Crystal & Space group & Theory & Result & expt. \\
\hline
BaLaCuSe3 & Cmcm & r²SCAN+rVV10 shifted to the HSE06 gap & long-wavelength refractive index 2.54; ε∞ 6.43; index of refraction at 589 nm 2.75; birefringence in the long-wavelength limit 0.087; birefringence at a wavelength of 589 nm 0.091; optical absorption edge at 1 μm⁻¹ (direct transitions only) 2.47 eV & - \\
KYTeSe & R3m & r²SCAN+rVV10 shifted to the HSE06 gap & long-wavelength refractive index 2.39; ε∞ 5.69; index of refraction at 589 nm 2.60; birefringence in the long-wavelength limit 0.143; birefringence at a wavelength of 589 nm 0.241; optical absorption edge at 1 μm⁻¹ (direct transitions only) 3.05 eV & - \\
hexagonal strontium titanium oxide (SrTiO₃) & P6₃/mmc & r²SCAN shifted to the HSE06 gap & long-wavelength refractive index 2.17; ε∞ 4.71; index of refraction at 589 nm 2.25; birefringence in the long-wavelength limit 0.019; birefringence at a wavelength of 589 nm 0.020; νd 20 & SrTiO3 (Pm-3m): refractive index 2.409 (single crystal, at 589 nm); SrTiO3 (cubic perovskite, Pm-3m): electronic permittivity 5.1 (single crystal, ellipsometry); SrTiO3 (phase not stated): size of the birefringence 0.0024 (single crystal, fully 18O-substituted, approximate low-temperature maximum, under 1.40 kV/cm along [110], rotating analyzer) \\
triclinic PtSi₄P₄ & P1 & r²SCAN shifted to the HSE06 gap & long-wavelength refractive index 4.39; ε∞ 19.2; index of refraction at 589 nm 3.82; birefringence in the long-wavelength limit 0.884; birefringence at a wavelength of 589 nm 0.382; optical absorption edge at 1 μm⁻¹ (direct transitions only) 0.74 eV & - \\
monoclinic rubidium lead cerium sulfide Rb₂PbCeS₄ & P2/m & r²SCAN+rVV10 shifted to the HSE06 gap & long-wavelength refractive index 2.43; ε∞ 5.88; index of refraction at 589 nm 2.77; birefringence in the long-wavelength limit 0.349; birefringence at a wavelength of 589 nm 0.727; optical absorption edge at 1 μm⁻¹ (direct transitions only) 1.78 eV & - \\
Na2LaBiTe4 & P2/m & r²SCAN shifted to the HSE06 gap + spin-orbit coupling & long-wavelength refractive index 3.16; ε∞ 9.99; index of refraction at 589 nm 4.32; birefringence in the long-wavelength limit 0.322; birefringence at a wavelength of 589 nm 0.837; optical absorption edge at 1 μm⁻¹ (direct transitions only) 1.56 eV & - \\
MnPaI6 & C2/m & r²SCAN+U+rVV10 shifted to the HSE06 gap & long-wavelength refractive index 2.06; ε∞ 4.23; index of refraction at 589 nm 2.12; birefringence in the long-wavelength limit 0.080; birefringence at a wavelength of 589 nm 0.096; νd 22 & - \\
monoclinic actinium copper rhodium oxide Ac₃Cu₂RhO₉ & C2/m & r²SCAN shifted to the HSE06 gap & long-wavelength refractive index 3.61; ε∞ 13.0; index of refraction at 589 nm 2.82; birefringence in the long-wavelength limit 0.641; birefringence at a wavelength of 589 nm 1.434; optical absorption edge at 1 μm⁻¹ (direct transitions only) 1.22 eV & - \\
monoclinic cesium calcium titanium bromide CsCaTiBr₆ & C2 & r²SCAN+U+rVV10 shifted to the HSE06 gap & long-wavelength refractive index 1.74; ε∞ 3.02; index of refraction at 589 nm 1.78; birefringence in the long-wavelength limit 0.026; birefringence at a wavelength of 589 nm 0.035; optical absorption edge at 1 μm⁻¹ (direct transitions only) 2.82 eV & - \\
Cd2InPaO6 & R3 & r²SCAN shifted to the HSE06 gap & long-wavelength refractive index 2.05; ε∞ 4.20; index of refraction at 589 nm 2.10; birefringence in the long-wavelength limit 0.033; birefringence at a wavelength of 589 nm 0.036; νd 30 & - \\
CaCuSeF & P4/nmm & r²SCAN shifted to the HSE06 gap & long-wavelength refractive index 2.37; ε∞ 5.61; index of refraction at 589 nm 2.52; birefringence in the long-wavelength limit 0.102; birefringence at a wavelength of 589 nm 0.159; optical absorption edge at 1 μm⁻¹ (direct transitions only) 2.57 eV & - \\
La3Al5S12 & Ia-3d & r²SCAN shifted to the HSE06 gap & long-wavelength refractive index 2.37; ε∞ 5.64; index of refraction at 589 nm 2.48; νd 17; optical absorption edge at 1 μm⁻¹ (direct transitions only) 3.42 eV; calculated onset energy in excess of the band gap Eg 0.46 eV & - \\
monoclinic scandium vanadium oxide Sc₂V₄O₉ & P2/c & r²SCAN+U shifted to the HSE06 gap & long-wavelength refractive index 2.25; ε∞ 5.05; index of refraction at 589 nm 2.41; birefringence in the long-wavelength limit 0.061; birefringence at a wavelength of 589 nm 0.128; optical absorption edge at 1 μm⁻¹ (direct transitions only) 2.41 eV & - \\
monoclinic C₁₅H₁₄O₃ & Pc & r²SCAN+rVV10 shifted to the HSE06 gap & long-wavelength refractive index 1.94; ε∞ 3.77; index of refraction at 589 nm 2.11; birefringence in the long-wavelength limit 0.698; birefringence at a wavelength of 589 nm 0.964; νd 5.3 & - \\
CrAsSe & Pca21 & r²SCAN shifted to the HSE06 gap & long-wavelength refractive index 3.64; ε∞ 13.2; index of refraction at 589 nm 4.87; birefringence in the long-wavelength limit 0.005; birefringence at a wavelength of 589 nm 0.216; optical absorption edge at 1 μm⁻¹ (direct transitions only) 1.92 eV & - \\
orthorhombic calcium manganese technetium nitride Ca₂MnTcN₄ & Pmmn & r²SCAN shifted to the HSE06 gap & long-wavelength refractive index 3.29; ε∞ 10.8; index of refraction at 589 nm 3.28; birefringence in the long-wavelength limit 0.288; birefringence at a wavelength of 589 nm 1.075; optical absorption edge at 1 μm⁻¹ (direct transitions only) 1.21 eV & - \\